DFT results

crystal, symmetry, system, method, remark, ΔHf [eV per atom], observed
NiFe3As8, #10, -, r²SCAN, -, -0.17, -
PtRh3Y2Ge4, #115, -, r²SCAN, -, -0.91, -
FeMnTe2, #115, -, r²SCAN+rVV10, -, -0.26, -
Mg2Pd3In, R-3m, -, r²SCAN, -, -0.51, -
C30H22N2S6, #2, -, r²SCAN+rVV10, -, 0.01, -
Sn3Ti2Se10, #12, -, rVV10, -, -0.57, -
ZrOSe, #166, -, r²SCAN+rVV10, -, -2.63, -
GaIn4As3Bi2, #160, -, optB88-vdW, doubtful: it includes the strain energy of another functional's geometry, -0.09, -
CuBSeS, #81, "SL with (m, n) = (2, 2)", r²SCAN, -, -0.31, -
Ta4Rh3Au, I4/mmm, -, RPA@r²SCAN, -, -0.36, -
Pd9HfY2, #123, -, r²SCAN, -, -0.89, -
ZnCO3, #62, -, r²SCAN, -, -1.52, ZnCO3 (R-3c): formation enthalpy = -812.78 kJ/mol (298.15 K)
Ti6Se5O, #189, -, HSE, -, -1.32, -
Sn7InV14Nb10H2, #65, -, r²SCAN, -, -0.14, -
GaZnMg6Ba2, #166, -, r²SCAN, -, -0.12, -
KH2PO4, #43, -, MACE-MPA-0 (machine-learned potential), -, -2.02, "KH2PO4 (I-42d): formation enthalpy = -1568 kJ/mol, or -2.032 eV/atom (298.15 K, National Bureau of Standards evaluation)"
AuCuSrP, #129, -, r²SCAN, -, -0.69, -
VCe2RaO5, #71, -, r²SCAN+U, -, -3.21, -
Bi2Ca3O, #63, -, r²SCAN+rVV10, -, -1.69, -
InIr2B2, #70, -, r²SCAN, -, -0.22, -
Bi2CdO2Se2, P42/nmc, -, r²SCAN, -, -0.95, -
AgNi4Ca2Sb3, #115, -, r²SCAN, -, -0.47, -
AlAgPdHf, #216, -, GGA-PBEsol, -, -0.50, -
Pd2GeO6, Pnnm, -, r²SCAN, -, -0.86, -
InGe2P, #8, -, r²SCAN+rVV10, -, -0.06, -
AuSr2N, #166, -, PET-OMat-S (machine-learned potential), -, -0.66, -
AlGa2PSb2, I-4m2, -, r²SCAN, -, -0.27, -
GaCdPSe, #160, -, GGA-PBEsol, -, -0.41, -
MnSb2F8, #12, -, r²SCAN+U+rVV10, -, -2.60, -
CaTaO3, I4/mcm, -, SevenNet-0 (machine-learned potential), -, -2.83, -
TiCaCsF6, #12, -, r²SCAN+U, -, -3.75, -
Ru3Zr3GeSi2, #189, -, SevenNet-0 (machine-learned potential), -, -0.89, -